First-principles data

Within r²SCAN, Co₂TeO₃Cl₂ (P2₁/m, #11) is found to have a largest spin moment on one atom of 2.592 μB.
Cu₂BeSiTe₄ (I4̄2m, #121) was studied in HSE, where its calculated band gap equals 0.82 eV.
chromic fluoride (Pnma, #62) was studied in r2SCAN+U, where its energy above hull equals 5 meV/atom and its density equals 3.79 g/cm³. In experiments on CrF3 (R-3c), the density is 3.78 g/cm³.
InTiSe₂ (indium titanium selenide) (R3m, #160) was studied in r²SCAN, where its volume equals 23.4 Å³ per atom.
SrCaF₄ (strontium calcium fluoride) (P4/mmm, #123) was studied in r²SCAN, where its formation energy equals -4.23 eV per atom.
Cs4RbKP2 (P-6m2) was studied in r²SCAN, where its formation energy equals -0.31 eV per atom.
Within r²SCAN, CrMn5Co2 (I4/mmm) is found to have a formation energy of -0.13 eV per atom.
Within r²SCAN, Cs₄IrO₆ (cesium iridium oxide) (R3̄c, #167) is found to have a calculated band gap with spin-orbit coupling of 0.00 eV.
Li₂Pb₃NpS₆ (lithium lead neptunium sulfide) (C2/m, #12) was studied in r2SCAN shifted to the HSE06 gap, where its refractive index at long wavelengths equals 2.74, its electronic permittivity equals 7.52, its refractive index at 589 nm equals 3.04, its birefringence at long wavelengths equals 0.152, its birefringence at 589 nm equals 0.223 and its onset of direct absorption at 1 per μm equals 2.22 eV.
FeCo₂B (iron cobalt boride) (Pnma, #62) was studied in r²SCAN, where its shear modulus equals 112 GPa, its Young's modulus equals 290 GPa, its Poisson ratio equals 0.29, its density equals 8.05 g/cm³, its hydrostatic bulk modulus equals 233 GPa and its universal anisotropy index equals 0.37.
Within r2SCAN+rVV10, AgMn₂InSe₄ (silver manganese indium selenide) (I4̄2m, #121) is found to have a largest spin moment within a sphere of 4.23 μB, a mean spin splitting in the top 1 eV of filled states of 0.030 eV, a mean spin splitting in the bottom 1 eV of empty states of 0.003 eV and a best other order less best altermagnet of 6.2 meV per magnetic atom.
Within r²SCAN, the Co-Rh-Ir compound Co₂Rh₉Ir (P4/mmm, #123) is found to have a formation energy of 0.01 eV per atom.
Within PET-OMat-S (machine-learned potential), Ti₆CN₅ (R32, #155) is found to have an elastic constant C44 of 81.92 GPa, a Poisson's ratio (Hill average) of 0.256, a longitudinal speed of sound in a polycrystal of 9.249 km/s, a transverse speed of sound in a polycrystal of 5.299 km/s and an elastic Debye temperature of 813.8 K.
Within r²SCAN, the (111̄) surface plane of LaCuS₂ (lanthanum copper sulfide) (P2₁/c, #14) (S-terminated, with Cu beneath) is found to have a calculated gap at face of 1.53 eV.
AlB₃As₄ (R3m, #160) was studied in PET-MAD-S 1.6 (machine-learned potential) (remark: without LO-TO splitting), where its highest zone-center phonon equals 670 cm⁻¹.
Nb₂CoIrGe₂ (niobium cobalt iridium germanide) (Pm, #6) was studied in r²SCAN, where its energy above hull equals 28 meV/atom, its cohesive energy equals 6.00 eV/atom, its density equals 9.72 g/cm³ and its formation energy with spin-orbit coupling equals -0.591 eV/atom.
cubic Laves phase CaPd₂ was studied in r²SCAN, where its phonon energy below which half of the resistivity at 77 K lies equals 9.4 meV.
La4Ni2InB6 (Cmmm) was studied in r²SCAN, where its magnetic moment equals 0.00 μB per atom.
Zr₃O (zirconium oxide) (P6₃22, #182) was studied in r²SCAN (remark: doubtful: the k-mesh, or the interpolation on it, may be too coarse), where its resistivity from phonons at 300 K (along c) equals 72.51 μΩ cm and its electron-phonon coupling constant λ equals 0.832.
alpha-quartz-type FePO4 (P3121) was studied in r2SCAN+U, where its largest spin moment within a sphere equals 3.86 μB. In the lab, FePO4 (Pnma) shows an ordered moment of 4.15 μB (for Fe, at 2 K, by neutron diffraction, on a powder).
Within r²SCAN, Sr₆YAl(BO₃)₆ (R3̄, #148) is found to have a static dielectric constant of 10.2.
CeFeGe₃ (cerium iron germanide) (I4mm, #107) was studied in r²SCAN, where its colour CIELAB (L*) equals 77, its colour CIELAB (a*) equals -3, its colour CIELAB (b*) equals 2 and its colour CIELAB (C*) equals 4.
Rb₂KCd₂Cl₇ (rubidium potassium cadmium chloride) (I4/mmm, #139) was studied in r2SCAN+rVV10, where its volume equals 29.1 Å³ per atom.
Within WC, Rb₂SnF₂Cl₄ (C2/m, #12) (same cell size and shape as Rb₂GeF₂Cl₄) is found to have a calculated band gap of 3.42 eV.
the Cd-Ag compound Cd₄Ag (I4/m, #87) was studied in GGA-PBEsol, where its formation energy equals -0.01 eV per atom.
C6H20N2S6 (P2/c) was studied in HSE, where its calculated band gap equals 2.86 eV.
glassy (HfO₂)₀.₅₁(SiO₂)₀.₄(ZrO₂)₀.₀₉ was studied in r2SCAN with HSE06's shift (remark: a learned potential made the glass), where its calculated Tauc gap equals 5.76 eV and its refractive index at 633 nm equals 1.872.
the (001) FeB-type LaCu surface (LaCu-terminated, with LaCu beneath) was studied in r²SCAN, where its outer atoms move out from slab middle (Cu) equals -0.24 Å and its outer atoms move out from slab middle (La) equals 0.22 Å.
Na₃Pb₂NpSe₆ (sodium lead neptunium selenide) (C2/m, #12) was studied in r2SCAN+rVV10, where its magnetic moment equals 0.20 μB per atom.
La₄Bi₃Se (lanthanum bismuth selenide) (P2/c, #13) was studied in r2SCAN+rVV10, where its nearest neighbours (La–Se) equals 3.18 Å and its nearest neighbours (La–Bi) equals 3.24 Å.
Within r²SCAN, the Cr-Ga-Al compound CrGa₁₂Al₆ (P1̄, #2) is found to have an electrons per atom (filled shells, Cr 3d) of 5.3, a band centre from the Fermi level (filled shells, Cr 3d) of -2.13 eV, an electrons per atom (filled shells, Ga 4s) of 1.1, a band centre from the Fermi level (filled shells, Ga 4s) of -6.06 eV, an electrons per atom (filled shells, Ga 4p) of 2.0 and a band centre from the Fermi level (filled shells, Ga 4p) of -3.95 eV.
Within r2SCAN+rVV10, (NH₄)₂NbCl₆ (Fm3̄m, #225) is found to have an electrons per atom (filled shells, N 2p) of 4.2, a band centre from the valence band top (filled shells, N 2p) of -9.98 eV, an electrons per atom (filled shells, H 1s) of 0.4, a band centre from the valence band top (filled shells, H 1s) of -9.98 eV, an electrons per atom (filled shells, Nb 4d) of 3.2 and a band centre from the valence band top (filled shells, Nb 4d) of -4.14 eV.